Simulation summary

## rock-salt MnO
r2SCAN+U+rVV10 results
density: 5.43 g/cm³
energy above competing phases: -110 meV/atom
observed: density 5.37 g/cm³ (manganosite, cubic)

## La₂SnCl₂ [#166]
r2SCAN+rVV10 results
volume: 32.5 Å³/atom

## Ru₅Ir [#155]
PBEsol results
volume: 13.4 Å³/atom

## SrGa₂GeO₆ [#12]
r2SCAN results
hole mass in the heaviest direction: 44.26 mₑ
density-of-states mass of the holes: 8.84 mₑ
holes' distance to the next band at their edge: 0.19 eV
holes' least distance to the next band, among the states near their edge: 0.01 eV

## HfTa₂C₃ [#139]
PBE results
density of states within about 0.2 eV of the Fermi level: 0.285 states/eV per atom

## YbTiN₂ [#166]
PBEsol results
PBEsol gap of the bands other than f, at the valence in the Hubbard-I limit: 0.0 eV

## ErRhGe [Pnma]
r2SCAN results
density: 10.42 g/cm³
energy above competing phases: -40 meV/atom
states at Fermi level: 0.38 per eV per atom

## CdIn₂ [#225]
PBEsol results
elastic constant C44: 6.63 GPa
Drude plasma energy (mean over directions): 7.875 eV
resistivity times mean free path, ρλ (mean over directions): 10.03 10⁻¹⁶ Ω m²
Poisson's ratio (Hill average): 0.431
longitudinal speed of sound in a polycrystal: 2.663 km/s
transverse speed of sound in a polycrystal: 0.926 km/s

## MoSSe, 2D sheet
PBEsol+SOC results
remark: doubtful
electron affinity: 3.65 eV

## Nb3AsSe3 [P63/m]
r2SCAN results
net moment: 0.00 μB/atom

## Ir
PBEsol results
phonon-limited resistivity at 300 K: 4.3 μΩ cm
observed: resistivity 4.9 μΩ cm (fcc, 298 K)

## layered LiCoO₂, element: Li
r2SCAN+U, harmonic results
lowest optical phonon at Γ (negative if imaginary) by r2SCAN+U: 249 cm⁻¹
highest phonon at Γ without the LO shift by r2SCAN+U: 616 cm⁻¹
lowest phonon among the waves that double the cell (negative if imaginary) by r2SCAN+U: 88 cm⁻¹
most imaginary phonon (negative, or 0 if there is none) by r2SCAN+U: 0 cm⁻¹
top of the phonon spectrum by r2SCAN+U: 712 cm⁻¹
mean phonon frequency by r2SCAN+U: 434 cm⁻¹
observed: highest zone-centre phonon 595 cm⁻¹ (rhombohedral layered, Raman spectroscopy)